Compound, Space group, Case, measured, Method, Remark, Valence band maximum below the vacuum level [eV]
CaIrO3-type Fe2O3(011) surface, -, "outermost layer O, subsurface O and O, from the bulk band edges", "Fe2O3 (hematite (alpha, corundum type), R-3c): surface ionisation energy = 6.6 eV (film, photoelectron spectroscopy)", HSE06, -, 7.63
trigonal CsNO3(11-20) surface, P3_1, "outermost layer O, subsurface 2 O and Cs3N3O2, from the bulk band edges", -, r²SCAN, -, 6.18
trigonal KCrOsO6(11-20) surface, P312, 7.6 Å thick layer, -, PBEsol, not the ground state, 5.74
monoclinic GeSiN2O(010) surface, Cc, 5.6 Å thick layer, -, HSE06, -, 7.18